{"formula": "hexagonal TiNbGeC", "sg": "P63mc, no. 186", "xc": "GGA-PBEsol", "formation energy [eV per atom]": -0.78}
{"formula": "monoclinic K3ScBr6", "sg": "P21/c, no. 14", "xc": "r2SCAN+rVV10", "distance between the nearest scandium and bromine atoms [Å]": 2.65, "distance between the nearest potassium and bromine atoms [Å]": 3.15}
{"formula": "monoclinic C6H6CuN2O4", "sg": "C2/c, no. 15", "xc": "r2SCAN+rVV10", "elastic tensor component C11 [GPa]": 29.9, "elastic tensor component C12 [GPa]": 18.3, "elastic tensor component C13 [GPa]": 26.6, "elastic tensor component C22 [GPa]": 46.5, "elastic tensor component C23 [GPa]": 28.2, "elastic tensor component C33 [GPa]": 47.9}
{"formula": "tetragonal SrMg3SiN4", "sg": "I41/a, no. 88", "lab value": "band gap 3.9 eV", "xc": "r2SCANh", "calculated Eg [eV]": 3.87}
{"formula": "tetragonal ScAu4", "sg": "I4/m, no. 87", "case": "+2.4% uniaxial strain along [110]", "xc": "SG4", "lowest zone-center optical phonon frequency (negative if imaginary) [cm^-1]": 78.51}
{"formula": "triclinic Rb2PbRhCl8", "sg": "P-1, no. 2", "xc": "r2SCAN+rVV10", "energy offset ΔE to the next same-spin valence band [eV]": 0.18}
{"formula": "cubic SrMgCu4", "sg": "F-43m, no. 216", "xc": "r2SCAN meta-GGA", "N_4d(EF) of Sr in states/(eV·Sr atom)": 1.37, "N_3d(EF) of Cu in states/(eV·Cu atom)": 0.20}
{"formula": "tetragonal CrFe2Ir", "sg": "I-4m2, no. 119", "xc": "r2SCAN meta-GGA", "magnetization [T]": 0.72, "spin polarization P at the Fermi energy [%]": -41}
{"formula": "monoclinic Y3Sc2S7", "sg": "C2/m, no. 12", "xc": "r2SCAN meta-GGA", "N_4d(EF) of Y in states/(eV·Y atom)": 0.19, "N_3d(EF) of Sc in states/(eV·Sc atom)": 0.32, "N_3p(EF) of S in states/(eV·S atom)": 0.019}
{"formula": "CoPt8", "sg": "I4/mmm", "xc": "r2SCAN meta-GGA", "V/N [Å3/atom]": 14.9}
{"formula": "Sr(NO3)2", "sg": "Pa-3", "lab value": "bulk modulus 33.7 GPa (at 293 K)", "xc": "LAK", "bulk modulus B0 [GPa]": 36}
{"formula": "orthorhombic Ti3Rh", "sg": "Immm, no. 71", "xc": "r2SCAN meta-GGA", "principal component of the electric field gradient at the rhodium site [×10²¹ V/m²]": 6.67, "η of the EFG at Rh": 0.38}